{"formula": "aluminum titanium oxide Al₂Ti₇O₁₅", "sg": "C2/m", "xc": "r²SCAN+DMFT at 600 K with a fixed double counting, paramagnetic", "computed paramagnetic-phase band gap from dynamical mean-field theory [eV]": 0.0, "equal-time local moment from DMFT [μB]": 1.28, "DMFT persistent local moment [μB]": 0.41}
{"formula": "intermetallic FePd", "sg": "P2/m", "case": "double counting: fixed, kelvin: 600", "xc": "r²SCAN+DMFT at 600 K with a fixed double counting, paramagnetic", "computed paramagnetic-phase band gap from dynamical mean-field theory [eV]": 0.0, "maximum persistent local moment μ_loc (one Cartesian component, paramagnetic DMFT) [μB]": 2.67, "highest DMFT-calculated instantaneous local moment along the quantization axis [μB]": 2.85}
{"formula": "intermetallic Th₄CoPd₁₄In", "sg": "C2/m", "case": "double counting: fixed, bands: pbesol, kelvin: 600", "xc": "PBEsol+DMFT at 600 K with a fixed double counting, paramagnetic", "computed paramagnetic-phase band gap from dynamical mean-field theory [eV]": 0.0, "mass enhancement m*/m from DFT+DMFT": 1.78, "DMFT-calculated electronic heat capacity coefficient per f.u. [mJ/(mol K²)]": 20.0, "maximum persistent local moment μ_loc (one Cartesian component, paramagnetic DMFT) [μB]": 0.70, "highest DMFT-calculated instantaneous local moment along the quantization axis [μB]": 1.46}
{"formula": "intermetallic Mn₂NbAl", "sg": "Fm-3m", "case": "double counting: fixed, bands: r2scan, kelvin: 600", "xc": "r²SCAN+DMFT at 600 K with a fixed double counting, paramagnetic", "computed paramagnetic-phase band gap from dynamical mean-field theory [eV]": 0.0, "maximum persistent local moment μ_loc (one Cartesian component, paramagnetic DMFT) [μB]": 0.79, "highest DMFT-calculated instantaneous local moment along the quantization axis [μB]": 2.02}
{"formula": "MgTiNi", "sg": "P4/nmm", "xc": "r²SCAN+DMFT at 600 K with a fixed double counting, paramagnetic", "computed paramagnetic-phase band gap from dynamical mean-field theory [eV]": 0.0, "mass enhancement m*/m from DFT+DMFT": 1.20, "DMFT-calculated electronic heat capacity coefficient per f.u. [mJ/(mol K²)]": 6.8, "highest DMFT-calculated instantaneous local moment along the quantization axis [μB]": 1.63, "maximum persistent local moment μ_loc (one Cartesian component, paramagnetic DMFT) [μB]": 0.10}
{"formula": "Ni2Pd5Te", "sg": "C2/m", "case": "double counting: fixed, bands: pbesol, kelvin: 600", "xc": "PBEsol+DMFT at 600 K with a fixed double counting, paramagnetic", "computed paramagnetic-phase band gap from dynamical mean-field theory [eV]": 0.0, "mass enhancement m*/m from DFT+DMFT": 2.70, "DMFT-calculated electronic heat capacity coefficient per f.u. [mJ/(mol K²)]": 70.5, "maximum persistent local moment μ_loc (one Cartesian component, paramagnetic DMFT) [μB]": 0.73, "highest DMFT-calculated instantaneous local moment along the quantization axis [μB]": 1.06}
{"formula": "manganese cobalt germanide MnCo₃Ge₂", "sg": "P-3m1", "case": "double counting: fixed, bands: r2scan, kelvin: 600", "xc": "r²SCAN+DMFT at 600 K with a fixed double counting, paramagnetic", "computed paramagnetic-phase band gap from dynamical mean-field theory [eV]": 0.0, "maximum persistent local moment μ_loc (one Cartesian component, paramagnetic DMFT) [μB]": 3.30, "highest DMFT-calculated instantaneous local moment along the quantization axis [μB]": 3.50}
{"formula": "marcasite-type NiSe₂", "case": "double counting: fixed, bands: r2scan, kelvin: 600", "xc": "r²SCAN+DMFT at 600 K with a fixed double counting, paramagnetic", "computed paramagnetic-phase band gap from dynamical mean-field theory [eV]": 0.0, "maximum persistent local moment μ_loc (one Cartesian component, paramagnetic DMFT) [μB]": 0.40, "highest DMFT-calculated instantaneous local moment along the quantization axis [μB]": 1.11}
{"formula": "intermetallic ScFeAl", "sg": "Imma", "case": "double counting: fixed, bands: r2scan, kelvin: 600", "xc": "r²SCAN+DMFT at 600 K with a fixed double counting, paramagnetic", "computed paramagnetic-phase band gap from dynamical mean-field theory [eV]": 0.0, "maximum persistent local moment μ_loc (one Cartesian component, paramagnetic DMFT) [μB]": 1.10, "highest DMFT-calculated instantaneous local moment along the quantization axis [μB]": 2.01}
{"formula": "tin niobium sulfide Sn₇NbS₁₂", "sg": "Pm", "case": "double counting: fixed, bands: r2scan, kelvin: 600", "xc": "r²SCAN+DMFT at 600 K with a fixed double counting, paramagnetic", "computed paramagnetic-phase band gap from dynamical mean-field theory [eV]": 0.0, "mass enhancement m*/m from DFT+DMFT": 1.20, "DMFT-calculated electronic heat capacity coefficient per f.u. [mJ/(mol K²)]": 15.0, "maximum persistent local moment μ_loc (one Cartesian component, paramagnetic DMFT) [μB]": 0.39, "highest DMFT-calculated instantaneous local moment along the quantization axis [μB]": 1.68}
{"formula": "barium chromium nitride Ba₃CrN₃", "sg": "P6₃/m", "case": "j: 1.0, double counting: following, bands: r2scan, kelvin: 600", "xc": "r²SCAN+DMFT at 600 K with J = 1 eV, paramagnetic", "computed paramagnetic-phase band gap from dynamical mean-field theory [eV]": 0.0, "mass enhancement m*/m from DFT+DMFT": 1.02, "DMFT-calculated electronic heat capacity coefficient per f.u. [mJ/(mol K²)]": 3.6, "maximum persistent local moment μ_loc (one Cartesian component, paramagnetic DMFT) [μB]": 0.00, "highest DMFT-calculated instantaneous local moment along the quantization axis [μB]": 1.679}
{"formula": "Tc3Mn2C", "sg": "P4132", "case": "double counting: fixed, bands: r2scan, kelvin: 600", "xc": "r²SCAN+DMFT at 600 K with a fixed double counting, paramagnetic", "computed paramagnetic-phase band gap from dynamical mean-field theory [eV]": 0.0, "DMFT persistent local moment [μB]": 1.31, "equal-time local moment from DMFT [μB]": 2.5}
{"formula": "intermetallic Ti₂ReIr", "sg": "Cmcm", "xc": "r²SCAN+DMFT at 600 K with a fixed double counting, paramagnetic", "computed paramagnetic-phase band gap from dynamical mean-field theory [eV]": 0.0, "mass enhancement m*/m from DFT+DMFT": 1.05, "DMFT-calculated electronic heat capacity coefficient per f.u. [mJ/(mol K²)]": 1.6, "highest DMFT-calculated instantaneous local moment along the quantization axis [μB]": 1.54, "maximum persistent local moment μ_loc (one Cartesian component, paramagnetic DMFT) [μB]": 0.05}
{"formula": "scandium vanadium nitride ScVN₂", "sg": "R-3m", "case": "double counting: following, bands: r2scan, kelvin: 600", "xc": "r²SCAN+DMFT at 600 K, paramagnetic", "computed paramagnetic-phase band gap from dynamical mean-field theory [eV]": 0.0, "maximum persistent local moment μ_loc (one Cartesian component, paramagnetic DMFT) [μB]": 0.57, "highest DMFT-calculated instantaneous local moment along the quantization axis [μB]": 1.81}
{"formula": "Ti3Mo", "sg": "Pm-3n", "case": "double counting: fixed, bands: r2scan, kelvin: 600", "xc": "r²SCAN+DMFT at 600 K with a fixed double counting, paramagnetic", "computed paramagnetic-phase band gap from dynamical mean-field theory [eV]": 0.0, "mass enhancement m*/m from DFT+DMFT": 1.18, "maximum persistent local moment μ_loc (one Cartesian component, paramagnetic DMFT) [μB]": 0.23, "highest DMFT-calculated instantaneous local moment along the quantization axis [μB]": 1.76}
{"formula": "Mg2Ti5C3", "sg": "R-3m", "case": "double counting: fixed, bands: pbesol, kelvin: 600", "xc": "PBEsol+DMFT at 600 K with a fixed double counting, paramagnetic", "computed paramagnetic-phase band gap from dynamical mean-field theory [eV]": 0.0, "mass enhancement m*/m from DFT+DMFT": 1.13, "DMFT-calculated electronic heat capacity coefficient per f.u. [mJ/(mol K²)]": 14.0, "maximum persistent local moment μ_loc (one Cartesian component, paramagnetic DMFT) [μB]": 0.12, "highest DMFT-calculated instantaneous local moment along the quantization axis [μB]": 1.59}
{"formula": "cobalt beryllium boride Co₂BeB", "sg": "P-6m2", "case": "double counting: fixed, bands: pbesol, kelvin: 600", "xc": "PBEsol+DMFT at 600 K with a fixed double counting, paramagnetic", "computed paramagnetic-phase band gap from dynamical mean-field theory [eV]": 0.0, "mass enhancement m*/m from DFT+DMFT": 1.50, "DMFT-calculated electronic heat capacity coefficient per f.u. [mJ/(mol K²)]": 10.2, "DMFT persistent local moment [μB]": 0.20, "highest DMFT-calculated instantaneous local moment along the quantization axis [μB]": 1.39}
{"formula": "Ti₅Fe₂GeC₅", "sg": "P4/mmm", "case": "double counting: fixed, bands: r2scan, kelvin: 600", "xc": "r²SCAN+DMFT at 600 K with a fixed double counting, paramagnetic", "computed paramagnetic-phase band gap from dynamical mean-field theory [eV]": 0.0, "maximum persistent local moment μ_loc (one Cartesian component, paramagnetic DMFT) [μB]": 0.84, "highest DMFT-calculated instantaneous local moment along the quantization axis [μB]": 1.90}
{"formula": "Mn3FeAl4", "sg": "P4/mmm", "xc": "PBEsol+DMFT at 600 K with a fixed double counting, paramagnetic", "computed paramagnetic-phase band gap from dynamical mean-field theory [eV]": 0.0, "highest DMFT-calculated instantaneous local moment along the quantization axis [μB]": 2.97, "DMFT persistent local moment [μB]": 2.57}
{"formula": "TiTaAlC", "sg": "P63mc", "xc": "PBEsol+DMFT at 600 K with a fixed double counting, paramagnetic", "computed paramagnetic-phase band gap from dynamical mean-field theory [eV]": 0.0, "mass enhancement m*/m from DFT+DMFT": 1.07, "DMFT-calculated electronic heat capacity coefficient per f.u. [mJ/(mol K²)]": 3.0, "highest DMFT-calculated instantaneous local moment along the quantization axis [μB]": 1.56, "maximum persistent local moment μ_loc (one Cartesian component, paramagnetic DMFT) [μB]": 0.06}
{"formula": "gamma′-Fe₃NiN", "case": "double counting: fixed, kelvin: 600", "xc": "r²SCAN+DMFT at 600 K with a fixed double counting, paramagnetic", "computed paramagnetic-phase band gap from dynamical mean-field theory [eV]": 0.0}
{"formula": "intermetallic Y₂OsGa₃", "sg": "Cm", "case": "double counting: fixed, bands: pbesol, kelvin: 600", "xc": "PBEsol+DMFT at 600 K with a fixed double counting, paramagnetic", "computed paramagnetic-phase band gap from dynamical mean-field theory [eV]": 0.0, "mass enhancement m*/m from DFT+DMFT": 1.05, "DMFT-calculated electronic heat capacity coefficient per f.u. [mJ/(mol K²)]": 9.6, "maximum persistent local moment μ_loc (one Cartesian component, paramagnetic DMFT) [μB]": 0.10, "highest DMFT-calculated instantaneous local moment along the quantization axis [μB]": 1.54}
{"formula": "AgCuO2", "sg": "C2/m", "case": "double counting: following, bands: pbesol, kelvin: 600", "xc": "PBEsol+DMFT at 600 K, paramagnetic", "computed paramagnetic-phase band gap from dynamical mean-field theory [eV]": 0.0, "mass enhancement m*/m from DFT+DMFT": 1.25, "DMFT-calculated electronic heat capacity coefficient per f.u. [mJ/(mol K²)]": 8.4, "maximum persistent local moment μ_loc (one Cartesian component, paramagnetic DMFT) [μB]": 0.17, "highest DMFT-calculated instantaneous local moment along the quantization axis [μB]": 0.79}
{"formula": "Ta2MoFe6", "sg": "I41/amd", "case": "double counting: fixed, bands: pbesol, kelvin: 600", "xc": "PBEsol+DMFT at 600 K with a fixed double counting, paramagnetic", "computed paramagnetic-phase band gap from dynamical mean-field theory [eV]": 0.0, "mass enhancement m*/m from DFT+DMFT": 2.07, "DMFT-calculated electronic heat capacity coefficient per f.u. [mJ/(mol K²)]": 92.6, "maximum persistent local moment μ_loc (one Cartesian component, paramagnetic DMFT) [μB]": 0.91, "highest DMFT-calculated instantaneous local moment along the quantization axis [μB]": 2.02}
{"formula": "chromium boride CrB₂", "sg": "Cmmm", "case": "double counting: fixed, bands: r2scan, kelvin: 600", "xc": "r²SCAN+DMFT at 600 K with a fixed double counting, paramagnetic", "computed paramagnetic-phase band gap from dynamical mean-field theory [eV]": 0.0, "maximum persistent local moment μ_loc (one Cartesian component, paramagnetic DMFT) [μB]": 1.12, "highest DMFT-calculated instantaneous local moment along the quantization axis [μB]": 2.17, "experimental value": "CrB2 (P6/mmm): band gap = 0 eV (a metal, no gap)"}
{"formula": "Remeika phase Ca₃Rh₄Sn₁₃", "xc": "PBEsol+DMFT at 600 K with a fixed double counting, paramagnetic", "computed paramagnetic-phase band gap from dynamical mean-field theory [eV]": 0.0, "mass enhancement m*/m from DFT+DMFT": 1.02, "DMFT-calculated electronic heat capacity coefficient per f.u. [mJ/(mol K²)]": 26.8, "highest DMFT-calculated instantaneous local moment along the quantization axis [μB]": 1.12, "maximum persistent local moment μ_loc (one Cartesian component, paramagnetic DMFT) [μB]": 0.00, "experimental value": "band gap = 0 eV (ternary stannide, a metal, no gap)"}
{"formula": "hafnium titanium carbide HfTi₃C₄", "sg": "Pm-3m", "xc": "PBEsol+DMFT at 600 K with a fixed double counting, paramagnetic", "computed paramagnetic-phase band gap from dynamical mean-field theory [eV]": 0.0, "mass enhancement m*/m from DFT+DMFT": 1.00, "DMFT-calculated electronic heat capacity coefficient per f.u. [mJ/(mol K²)]": 2.7, "highest DMFT-calculated instantaneous local moment along the quantization axis [μB]": 1.48, "maximum persistent local moment μ_loc (one Cartesian component, paramagnetic DMFT) [μB]": 0.10}
{"formula": "chromium manganese iron hydride Cr₅Mn₄FeH₁₀", "sg": "P4/m", "case": "double counting: fixed, bands: r2scan, kelvin: 600", "xc": "r²SCAN+DMFT at 600 K with a fixed double counting, paramagnetic", "computed paramagnetic-phase band gap from dynamical mean-field theory [eV]": 0.0, "maximum persistent local moment μ_loc (one Cartesian component, paramagnetic DMFT) [μB]": 0.83, "highest DMFT-calculated instantaneous local moment along the quantization axis [μB]": 2.20}
{"formula": "Ti6PtAu", "sg": "Pm-3", "case": "u: 4.6, double counting: fixed, bands: r2scan, kelvin: 600", "xc": "r²SCAN+DMFT at 600 K with U = 4.6 eV and a fixed double counting, paramagnetic", "computed paramagnetic-phase band gap from dynamical mean-field theory [eV]": 0.0, "mass enhancement m*/m from DFT+DMFT": 1.24, "DMFT-calculated electronic heat capacity coefficient per f.u. [mJ/(mol K²)]": 22.6, "maximum persistent local moment μ_loc (one Cartesian component, paramagnetic DMFT) [μB]": 0.18, "highest DMFT-calculated instantaneous local moment along the quantization axis [μB]": 1.627}
{"formula": "ZrNbFe₂Co₂Ga₂", "sg": "P-4m2", "case": "double counting: fixed, bands: r2scan, kelvin: 600", "xc": "r²SCAN+DMFT at 600 K with a fixed double counting, paramagnetic", "computed paramagnetic-phase band gap from dynamical mean-field theory [eV]": 0.0, "maximum persistent local moment μ_loc (one Cartesian component, paramagnetic DMFT) [μB]": 0.44, "highest DMFT-calculated instantaneous local moment along the quantization axis [μB]": 1.71}
{"formula": "TiVAs2", "sg": "P-3m1", "case": "double counting: fixed, bands: pbesol, kelvin: 600", "xc": "PBEsol+DMFT at 600 K with a fixed double counting, paramagnetic", "computed paramagnetic-phase band gap from dynamical mean-field theory [eV]": 0.0, "mass enhancement m*/m from DFT+DMFT": 2.70, "DMFT-calculated electronic heat capacity coefficient per f.u. [mJ/(mol K²)]": 23.9, "maximum persistent local moment μ_loc (one Cartesian component, paramagnetic DMFT) [μB]": 1.62, "highest DMFT-calculated instantaneous local moment along the quantization axis [μB]": 2.37}
{"formula": "titanium chromium germanide TiCrGe", "sg": "P-62m", "case": "double counting: fixed, bands: pbesol, kelvin: 600", "xc": "PBEsol+DMFT at 600 K with a fixed double counting, paramagnetic", "computed paramagnetic-phase band gap from dynamical mean-field theory [eV]": 0.0, "mass enhancement m*/m from DFT+DMFT": 1.95, "DMFT-calculated electronic heat capacity coefficient per f.u. [mJ/(mol K²)]": 26.2, "maximum persistent local moment μ_loc (one Cartesian component, paramagnetic DMFT) [μB]": 1.12, "highest DMFT-calculated instantaneous local moment along the quantization axis [μB]": 2.27}